Calculated properties

crystal & space group & case & theory & remark & atomic volume [Å³ per atom] & measured \\
\hline
hexagonal close-packed Zn & - & at a pressure of 5 GPa & MACE-MPA-0 (machine-learned potential) & doubtful: it relaxed to a cell whose proportions differ from the given one's by over 8% & 13.9 & Zn (P63/mmc) at ambient pressure: volume 15.21 Å³/atom (diffraction) \\
beta-AgI & P63mc & at a pressure of 2 GPa & GFN1-xTB (tight binding) & - & 34.5 & AgI (P63mc) at ambient pressure: volume 34.03 Å³/atom (diffraction) \\
rhombohedral ZrVW8 & R-3m & - & GGA-PBE & - & 16.3 & - \\
Ti2MoSn & Fm-3m & - & r2SCAN meta-GGA & - & 17.0 & - \\
trigonal HfTeSe & P3m1 & - & r2SCAN+D4 & - & 28.6 & - \\
tetragonal Cs2ZrS2Cl2 & I4/mmm & - & r2SCAN meta-GGA & - & 31.9 & - \\
tetragonal CaCdO2 & P4/mmm & - & PET-OMAD-S (machine-learned potential) & - & 13.2 & - \\
TaH & P4/nmm & - & r2SCAN meta-GGA & - & 10.2 & - \\
hexagonal CaCO3 & P-62c & - & optB86b-vdW & - & 12.5 & CaCO3 (R-3c): volume 12.29 Å³/atom (298 K, diffraction) \\
triclinic Na5LiSi2O7 & P1 & - & r2SCAN meta-GGA & - & 12.1 & - \\
Ca2AuGe & Fm-3m & - & r2SCAN meta-GGA & - & 23.5 & - \\
rhombohedral MgHfAs2 & R-3m & - & r2SCAN meta-GGA & - & 20.5 & - \\
hexagonal HfBe2 & P6/mmm & non-spin-polarized & r2SCAN meta-GGA & - & 13.1 & - \\
wurtzite MnO & P63mc & - & r2SCAN meta-GGA & - & 12.8 & volume 13.26 Å³/atom (diffraction) \\
tetragonal SrCa2Mn2O7 & I4/mmm & - & r2SCAN meta-GGA & - & 11.3 & - \\
Ti5Se3S7 & Cm & - & r2SCAN+rVV10 & - & 20.2 & - \\
hexagonal CaNi4Cu & P-6m2 & - & GGA-PBEsol & - & 13.3 & - \\
Na2Sr(OH)2S·6H2O & Pm & - & r2SCAN+rVV10 & - & 9.4 & - \\
CsCl-type NiAl & - & - & SevenNet-0 (machine-learned potential) & - & 12.0 & volume 11.96 Å³/atom (diffraction) \\
trigonal YCuTe2 & P3m1 & - & r2SCAN meta-GGA & - & 28.2 & - \\
tetragonal NaBaSe & P4/nmm & - & r2SCAN meta-GGA & - & 38.6 & - \\
cubic CoAgAl2 & Fm-3m & - & PET-OMat-S (machine-learned potential) & - & 14.0 & - \\
tetragonal NaIn3Se4 & I422 & - & r2SCAN meta-GGA & - & 27.0 & - \\
orthorhombic MgFeSiO4 & Imma & - & r2SCAN+U & - & 9.7 & - \\